Computed values

Task: estimate the DFT (r2SCAN) result for BaSrPt₂Sn₄ (Amm2).
Answer: volume 26.5 Å³ per atom

Task: estimate the revTPSS result for full-Heusler Ru₂VSi.
Answer: volume 12.7 Å³ per atom

Q: What does DFT (r2SCAN) give for Sc₁₁Pt₄Ga₉ (Cmmm)?
A: The volume is 18.5 Å³ per atom.

Q: What does r²SCAN+rVV10 give for BaLa₅Se₆ (C2/m)?
A: The volume is 29.1 Å³ per atom.

Q: What does r²SCAN+rVV10 give for BiPdCl₆ (C2/m)?
A: The volume is 29.2 Å³ per atom.

Q: What does r²SCAN+rVV10 give for Nd₂PdGeRu₂O₁₂ (P312)?
A: The volume is 12.7 Å³ per atom.

Task: estimate the r²SCAN+rVV10 result for TlGaOS (Pca21).
Answer: volume 20.7 Å³ per atom

Task: estimate the DFT (r2SCAN) result for Sr₃Ir₂O₇ (I4/mmm).
Answer: volume 13.2 Å³ per atom

Task: estimate the r²SCAN+rVV10 result for BaAl2Sb4 (C2/m).
Answer: volume 33.7 Å³ per atom

In experiments on PdSn (Pnma), the volume is 18.74 Å³/atom (diffraction).
Q: What does PET-OMat-S (machine-learned potential) give for PdSn (P2₁3)?
A: The volume is 19.3 Å³ per atom.

Q: What does r²SCAN+rVV10 give for BaTi₃Bi₄ (Fmmm)?
A: The volume is 26.1 Å³ per atom.

Measurements on GaAs (F-43m) find a volume of 22.59 Å³/atom (diffraction).
Task: estimate the DFT-PBEsol result for zinc-blende GaAs (F-43m).
Answer: volume 22.6 Å³ per atom

Task: estimate the EAM (force field) result for Pd8Ag5Au (C2/m).
Answer: volume 15.5 Å³ per atom

Q: What does DFT (r2SCAN) give for Sc₃InO₆ (Ia-3)?
A: The volume is 12.2 Å³ per atom.

In experiments on LaAs2 (Cc), the volume is 24.90 Å³/atom (295 K, diffraction).
Q: What does HSEsol give for lanthanum diarsenide (LaAs₂) (P2₁/m)?
A: The volume is 23.5 Å³ per atom.

Task: estimate the DFT (r2SCAN) result for Sr₂ErNbO₆ (P2₁/c).
Answer: volume 13.9 Å³ per atom

Q: What does MS-PBEl give for dinickel germanide (Ni₂Ge) (P6₃/mmc) (-2% (0001) biaxial strain)?
A: The volume is 11.2 Å³ per atom.

Task: estimate the DFT (r2SCAN) result for YHf₂VO₈ (I222).
Answer: volume 11.6 Å³ per atom

Q: What does DFT (r2SCAN) give for V₃RuIr₆ (P2₁/m)?
A: The volume is 13.8 Å³ per atom.

Q: What does MACE-MPA-0 (machine-learned potential) give for Hf₂Ge (I4/mcm) (uniaxial strain ε = +3% along [110])?
A: The volume is 19.6 Å³ per atom.

Task: estimate the DFT (r2SCAN) result for CrNb12O10 (P4/mmm).
Answer: volume 12.9 Å³ per atom

Task: estimate the rev-vdW-DF2 result for La₂AsSb (R-3m).
Answer: volume 32.2 Å³ per atom

Task: estimate the DFT (r2SCAN) result for Nb₂V₄Ge₃C₃ (C2/c).
Answer: volume 12.6 Å³ per atom

Q: What does DFT-PBEsol give for CuV2S4 (Fd-3m)?
A: The volume is 16.1 Å³ per atom.